First-principles data

KMgCl3 (Pm-3m) by r2SCAN meta-GGA -> average Bader volume per K atom 22.4 Å^3, average Bader volume per Mg atom 5.4 Å^3, average Bader volume per Cl atom 31.6 Å^3
EuAu2AlSi (europium gold aluminum silicide) (P4/nmm) by r2SCAN meta-GGA -> nearest-neighbour bond length d(Au–Si) 2.44 Å, nearest-neighbour bond length d(Au–Al) 2.59 Å, nearest-neighbour bond length d(Eu–Si) 3.27 Å
PbPdNpO6 (lead palladium neptunium oxide) (P-31c) by r2SCAN meta-GGA -> calculated VBM–CBM gap 1.36 eV
crystalline W3Zr/a-ZrO2 interface, with 2 O/nm² at the interface by r2SCAN meta-GGA (remark: a learned potential made the glass; this method failed its lab check) -> effective workfunction Φ_eff 3.619 eV
Pd-Au-Zn compound Pd2AuZn3 (P4/mmm) by DFT (PBEsol) -> average DOS within approximately ±0.4 eV of the Fermi level 0.289 states/eV per atom, Hill shear modulus 32.89 GPa, modulus of elasticity (Hill average) 92.21 GPa, c11 205.9 GPa, c12 117.5 GPa, c13 152.5 GPa
Cu3InSnSe2 (R-3m) by PET-OMat-S (machine-learned potential) -> enthalpy of formation -0.10 eV per atom
BeAl2SiN4 (I-42m), P on Si's site, in the growth that favours it most by r2SCAN with HSE06 band edges -> E_f(q = +1, EF = E_VBM) -3.04 eV, E_f(q = 0, EF = E_VBM) 1.57 eV
Gd3MnGaS7 (P63) by r2SCAN and HSE06 -> largest squared electromechanical coupling factor for thickness-shear vibration 6.1 %, maximum effective transverse piezoelectric coefficient e31,f 0.58 C/m2, highest figure of merit for piezoelectric energy harvesting 2.1 GPa
WSiGe (P3212) by BEEF-vdW -> minimum optical phonon frequency ω_min at the Γ point (imaginary modes negative) 121.2 cm⁻¹
TaNi2Si2 (I4/mmm) by mBEEF -> mean atomic volume 12.4 Å³/atom
α-silver gallium oxide by r2SCAN meta-GGA -> mean atomic volume 12.0 Å³/atom [experiment: AgGaO2 (Pna21): volume = 13.59 Å³/atom (293 K, diffraction)]
La3YO6 (lanthanum yttrium oxide) (R-3), antisite Y on the La sublattice, under the most favorable growth conditions for the defect by r2SCAN with HSE06 band edges -> defect formation energy E^f for a mid-gap Fermi level 0.29 eV
MnBi(10-10)/AlInAs2(100) [zincblende (110)] stack by r2SCAN+rVV10 -> shortest distance across the interface 2.69 Å, interface dipole -0.14 eV
SnS2 (Fd-3m), -3.6% uniaxial strain along [001] by RS-DDH -> calculated VBM–CBM gap 2.13 eV [experiment: unstrained SnS2 (P-3m1): band gap = 2.17 eV]
GdF3 (Pnma) by r2SCAN meta-GGA -> mean Gd spin magnetic moment including the spin polarization it induces 7 μB
TiAuGa (P63/mmc) by r2SCAN meta-GGA -> Ti-projected spin moment magnitude from a calculation with spin-orbit coupling 0.86 μB
Sc2SbS (Pnma) by r2SCAN meta-GGA -> Fermi-level DOS including spin-orbit effects 0.36 per eV per atom
Ce2HS2F (P-6m2) by r2SCAN meta-GGA -> calculated VBM–CBM gap 0.33 eV
α-SrCN2 (Pnma), P on N's site, site 4c at 0.42 0.25 0.32, in the growth that favours it most by r2SCAN with HSE06 band edges (remark: further charges may be stable) -> defect formation energy E^f for a mid-gap Fermi level 1.65 eV
Mn-Fe-Ni compound MnFe2Ni3 (P4/mmm), (101) surface, t_film = 7.2 Å by HSE06 hybrid DFT -> calculated VBM–CBM gap 0.00 eV
Ba2BiO4 (I4/mmm), (211) surface by r2SCAN meta-GGA -> E_vac − EF 3.24 eV
Cu2Ge2As3P (C2) by r2SCAN meta-GGA -> elastic stiffness constant C44 39.8 GPa, elastic stiffness constant C55 16.8 GPa, elastic stiffness constant C66 36.2 GPa, elastic stiffness constant C15 2.2 GPa, elastic stiffness constant C25 -3.9 GPa, elastic stiffness constant C35 5.9 GPa
V5O12 (vanadium oxide) (C2) by r2SCAN+U -> average Bader volume per V atom 6.5 Å^3, average Bader volume per O atom 13.6 Å^3
Mn2Fe3SbP6O24 (R3) by r2SCAN+U -> Nv at 300 K 3.2e+20 cm⁻³, valence-band separation Ev1 − Ev2 within the VBM spin channel 0.00 eV, energy distance to the opposite-spin VBM 0.39 eV
ZnGeN2 (I-42d), (110) surface, ending in N over ZnGe by r2SCAN meta-GGA -> outward relaxation of surface N atoms relative to the slab center 0.09 Å
Ce4Sn3Si (cerium tin silicide) (Pm) by r2SCAN meta-GGA -> Ce 5d electron count per atom (filled states) 2.2, centre of gravity of the occupied Ce 5d states with respect to the Fermi energy -1.69 eV, Ce 4f electron count per atom (filled states) 1.1, centre of gravity of the occupied Ce 4f states with respect to the Fermi energy -0.42 eV, Sn 5s electron count per atom (filled states) 1.3, centre of gravity of the occupied Sn 5s states with respect to the Fermi energy -7.34 eV
Bi2MgS4 (bismuth magnesium sulfide) (C2/m) by r2SCAN meta-GGA -> nearest-neighbour bond length d(Mg–S) 2.53 Å, nearest-neighbour bond length d(Bi–S) 2.60 Å
RbKZnTe (rubidium potassium zinc telluride) (F-43m) by SevenNet-0 (machine-learned potential) -> mean atomic volume 38.0 Å³/atom
matsubaraite (Ti5Sr4Si4O22) (C2/m) by GW (G0W0 from r2SCAN) -> calculated lowest direct bandgap 4.51 eV, Z_VBM 0.75, Z(CBM) 0.76, calculated band gap including spin-orbit coupling 4.50 eV, calculated lowest direct energy gap with spin–orbit effects 4.51 eV
trigonal La2O3(0001)/SrGd2O4(001) heterojunction by r2SCAN+rVV10 with HSE06 band edges (remark: 4f levels left out) -> valence band step from SrGd2O4 to La2O3 0.257 eV, conduction band step from SrGd2O4 to La2O3 0.444 eV
Cd5TeS4 (R3m) by r2SCAN + spin-orbit coupling (remark: The undoped crystal's own electrons and holes change the coefficient by 10 μV/K or more up to 10¹⁹ per cm³ at 300 K, up to 10¹⁹ at 600 K and up to 10²⁰ at 900 K, and the second set's often at heavier doping and lower temperature too. Those values, of which some even have their sign reversed, hang on the gap, and on giving electrons and holes the same relaxation time. r2SCAN can close a real gap. HSE06 gives these bands a gap of 0.31 eV) -> intrinsic conductivity per unit relaxation time (σ/τ) at T = 300 K 0.64 ×10¹⁸ per Ω m s, intrinsic conductivity per unit relaxation time (σ/τ) at T = 600 K 1.6 ×10¹⁸ per Ω m s, intrinsic conductivity per unit relaxation time (σ/τ) at T = 900 K 2.7 ×10¹⁸ per Ω m s
crystalline YZrN2/a-HfO2 interface, with 2 O/nm² at the interface by r2SCAN meta-GGA (remark: a learned potential made the glass) -> vacuum work function of the separated metal slab 3.971 eV, work per unit area to separate the interface without relaxation 3.481 J m⁻²